Computed values

Task: estimate the r2SCAN+U result for GdFeO3-type TmVO<sub>3</sub> (remark: without LO-TO splitting).
Answer: highest optical phonon frequency at Γ 702 1/cm

Task: estimate the DFT-r2SCAN result for tetragonal Fe<sub>2</sub>IrPt<sub>9</sub> in #123.
Answer: 3d-projected electron count per Fe site in the occupied bands 6.4, Fe 3d-band center vs. E<sub>F</sub> (occupied states) -4.15 eV, 5d-projected electron count per Ir site in the occupied bands 7.9, Ir 5d-band center vs. E<sub>F</sub> (occupied states) -3.09 eV, 5d-projected electron count per Pt site in the occupied bands 9.0 and Pt 5d-band center vs. E<sub>F</sub> (occupied states) -3.74 eV

Task: estimate the DFT-r2SCAN result for PdSbAs2 in C2/m.
Answer: abs. cross section per particle volume (small sphere in water, 400–700 nm) 12 μm²/μm³ and abs. cross section per particle volume (small sphere in water, 700–1350 nm) 5.1 μm²/μm³

Q: What does DFT-r2SCAN give for the (010) surface of Mg2Cd2ZnS5 in Cm (6.0 Å film)?
A: The valence band maximum below the vacuum level is 6.30 eV.

Task: estimate the DFT-r2SCAN result for orthorhombic W<sub>2</sub>FeNiB<sub>2</sub> in #31.
Answer: mean atomic volume 10.3 A^3/atom

Q: What does r2SCAN+rVV10 give for hexagonal Ta<sub>2</sub>SeS<sub>3</sub> in #187?
A: The normalized volume derivative of the magnetic moment, (V/M)(dM/dV) is 0.47 and the hydrostatic bulk modulus is 39.9 GPa.

Q: What does DFT-r2SCAN give for tetragonal Sc<sub>2</sub>O<sub>2</sub>Te in #139?
A: The shear modulus is 45.3 GPa, the Young's modulus is 118 GPa, the Poisson's ratio is 0.30, the density ρ is 5.11 g cm⁻³, the hydrostatic bulk modulus is 95.8 GPa and the elastic anisotropy index Aᵁ is 2.9.

Q: What does DFT-HSE06 give for tetragonal K<sub>2</sub>SrCeF<sub>8</sub> in #119?
A: The calculated bandgap is 4.74 eV.

Task: estimate the r2SCAN+U+rVV10 result for NiMn3O8 in R-3m.
Answer: magnitude of C<sub>Q</sub>(Mn) 20.0 MHz and max. NQR freq. (Mn) 6.00 MHz

Task: estimate the DFT-r2SCAN result for rhombohedral Ta<sub>2</sub>Cr<sub>3</sub>Co in #166.
Answer: ρλ along the worst axis 11.2 ×10⁻¹⁶ Ω m² and spin polarisation of the current 4 %

Task: estimate the DFT-PBEsol result for rhombohedral CsLi<sub>2</sub>SbBr<sub>6</sub> in #148.
Answer: B<sub>0</sub> 13 GPa

Q: What does DFT-r2SCAN give for orthorhombic Sc<sub>3</sub>CoAg<sub>2</sub> in #65?
A: The maximum sphere-projected spin moment is 1.53 Bohr magnetons.

Task: estimate the r2SCAN+rVV10 result for triclinic C<sub>24</sub>H<sub>20</sub>Cd<sub>2</sub>Cl<sub>2</sub>N<sub>12</sub>O<sub>2</sub> in #2.
Answer: effective mass of electrons 3.80 m_0

Task: estimate the r2SCAN+rVV10 with HSE06 band edges result for a Si substitutional on Ga in tetragonal Cu<sub>2</sub>GaAlTe<sub>4</sub> in #82.
Answer: zero-phonon line (ZPL) for hole capture at q = 0 1.12 eV, relaxation energy E<sub>rel</sub> (hole capture, initial charge 0) 0.18 eV, ⟨ħω⟩ (h⁺ capture, initial q = 0) 20 meV, Huang–Rhys factor S (lower bound, hole capture, q = 0) 9.3, classical barrier for nonradiative hole capture in charge state 0 1.18 eV and PL band maximum ħω_max for radiative capture of a VBM hole in charge state 0 0.93 eV

Q: What does r2SCAN+SOC give for V2MoO8 in Cmm2 (remark: The undoped crystal's own electrons and holes change the coefficient by 10 μV/K or more up to 10¹⁸ per cm³ at 900 K, and the second set's often at heavier doping and lower temperature too. Those values hang on the gap, and on giving electrons and holes the same relaxation time. r2SCAN usually makes a gap too narrow. HSE06 gives these bands a gap of 2.12 eV)?
A: The intrinsic thermopower at 600 K with a scattering rate proportional to the density of states is -534 uV/K and the intrinsic thermopower at 900 K with a scattering rate proportional to the density of states is -323 uV/K.

Q: What does DFT-r2SCAN give for Ti4Pd2N in Fd-3m?
A: The shortest Ti–N distance is 2.15 angstrom and the shortest Ti–Pd distance is 2.56 angstrom.

Q: What does DFT-r2SCAN give for glassy silicon strontium oxynitride (Si<sub>0.91</sub>Sr<sub>0.09</sub>O<sub>1.342</sub>N<sub>0.379</sub>) (remark: a learned potential made the glass)?
A: The total dielectric constant (electronic + ionic) is 6.102.

Task: estimate the r2SCAN+SOC result for monoclinic MgIn<sub>2</sub>Te<sub>2</sub>Se<sub>2</sub> in #5.
Answer: valence-band split-off energy 0.61 eV, spin-orbit-induced spin splitting in the valence band 0.00 meV, coefficient α of the SOC-induced valence-band spin splitting 0.15 eV Å, spin splitting of the conduction band 0.00 meV and spin-splitting coefficient α<sub>CB</sub> 0.14 eV Å

Q: What does DFT-r2SCAN give for Na2WO4 in Fd-3m?
A: The mean atomic volume is 13.4 A^3/atom.
In experiments on it, the volume is 13.59 Å³/atom (298 K, diffraction).

Task: estimate the r2SCAN+SOC result for electrons in BaSrMgSb2 in Cmc21 (remark: The undoped crystal's own electrons and holes change the coefficient by 10 μV/K or more up to 10¹⁸ per cm³ at 900 K, and the second set's often at heavier doping and lower temperature too. Those values hang on the gap, and on giving electrons and holes the same relaxation time. r2SCAN usually makes a gap too narrow. HSE06 gives these bands a gap of 0.86 eV).
Answer: maximum power factor divided by relaxation time at 900 K with a Seebeck coefficient magnitude of at least 100 μV/K 17 ×10¹⁰ W/(m K² s)

Task: estimate the DFT-r2SCAN result for BiGa(SeO3)3 in P212121.
Answer: non-SOC r2SCAN band gap 4.19 eV

Task: estimate the r2SCAN+rVV10 result for rhombohedral Y<sub>2</sub>N in #166.
Answer: maximum local magnetic moment 0.13 Bohr magnetons, saturation magnetization 0.00 T, spin polarization ratio at the Fermi energy (absolute value) 0.00 % and energetic preference for ferromagnetism over the lowest-lying alternative ordering -14 meV per magnetic atom

Q: What does DFT-r2SCAN give for W on In's site next to a vacancy of Ga in InGaZnO4 in P2/m (an ordered alloy) (remark: W_In–v_Ga can rearrange into a lower defect; W_In(+3) may not be converged; v_Ga(-2) can rearrange into a lower defect; v_Ga can rearrange into a lower defect)?
A: The binding energy E<sub>b</sub> (isolated defects minus complex) for (W<sub>In</sub>–v<sub>Ga</sub>) (q = +1) from W<sub>In</sub> (q = +3) + v<sub>Ga</sub> (q = -2) is 2.43 eV.

Q: What does TASK give for trigonal Hf<sub>2</sub>TiS<sub>6</sub> in #164 (-2% biaxial strain in the (0001) plane)?
A: The calculated bandgap is 0.83 eV.